crystal	space group	system	functional	remark	highest zone-center phonon frequency [cm-1]	measured
ottemannite (tin sesquisulfide)	-	+1% [010] uniaxial strain	PBEsol0	without LO-TO splitting	334	-
copper indium oxide	Pna21, #33	-	r²SCAN	without LO-TO splitting	627	CuInO2 (3-layer polytype, R-3m): highest zone-centre phonon 678 cm⁻¹ (powder, Raman)
TiSn2PtSe8	P2/m	-	vdW-DF2	without LO-TO splitting	200	-
GaNaSiO4	I-4, #82	-	PET-OMAD-S (machine-learned potential)	without LO-TO splitting	899	-
Cu13Ge3WS16	P-43n	-	r²SCAN	without LO-TO splitting	434	-
ordered CsCd0.5Mg0.5IBr2	I4/mmm, #139	-	PBEsol	without LO-TO splitting	222	-
GaAl7N8	Cm	-	r²SCAN	without LO-TO splitting	755	-
Mo2LaO7F	P2/c, #13	-	r²SCAN	without LO-TO splitting	967	-
Co2FeNi3	P4/mmm	-	MEAM (force field)	without LO-TO splitting	299	-
YLaRbKTe4	P2/m, #10	under biaxial strain of -1.6% in the (001) plane	HSE06	without LO-TO splitting	171	-
Fe2CoIr6	P-31m	+4.5% biaxial strain in the (0001) plane, other dimensions held	r²SCAN	without LO-TO splitting	259	-
AlSiSe	R-3m, #166	-	r2SCAN+rVV10	without LO-TO splitting	504	-
TiScP	P4/nmm, #129	-	PBEsol	without LO-TO splitting	369	-
Zr2ScSi	I-4m2, #119	at the lattice parameters of ScZr2Al	PBEsol	without LO-TO splitting	240	-
RaLi2GeSe4	I-42m, #121	under biaxial strain of -1.6% in the (001) plane	r²SCAN	without LO-TO splitting	307	-
CoBa3Sb2O9	P63/mmc, #194	-	r2SCAN+U	without LO-TO splitting	756	-
CoTa3	Cmcm, #63	-	PET-OMat-S (machine-learned potential)	without LO-TO splitting	195	-
ZrSiC2	P3m1, #156	at p = 7.5 GPa	SOGGA11	without LO-TO splitting	814	-
MoHf2	C2/m, #12	-	PBEsol	without LO-TO splitting	195	-
Al2Pt2LaZn	P-3m1, #164	-	r²SCAN	without LO-TO splitting	318	-
PrB2O4Cl	P-1, #2	-	r²SCAN	without LO-TO splitting	1474	-
Cu6In2N	Fm-3m	-	PET-OMAD-S (machine-learned potential)	without LO-TO splitting	398	-
tetragonal rubidium hexabromotellurate	I4/m, #87	-	r2SCAN+rVV10	without LO-TO splitting	192	-
CoIrRuNb	Pmmm, #47	-	optB88-vdW	without LO-TO splitting	203	-
Ni15Pt	P-6m2, #187	-	PBEsol	without LO-TO splitting	311	-
ordered In0.5Al0.5P0.5As0.5	Pmm2, #25	-	r²SCAN	without LO-TO splitting	400	-
nickel perrhenate	P-3m1, #164	-	rVV10	without LO-TO splitting	980	-
ordered TiCd0.75Hg0.25	I4/mmm, #139	-	r²SCAN	without LO-TO splitting	220	-
Cd2SeTe	I-42d	-	PET-OMAD-S (machine-learned potential)	without LO-TO splitting	181	-
TaMoSe4	P-6m2, #187	-	rVV10	without LO-TO splitting	318	-
MnZrS3	P21/m	-	r²SCAN	without LO-TO splitting	362	-
BiPS2I2	Pm, #6	-	rVV10	without LO-TO splitting	394	-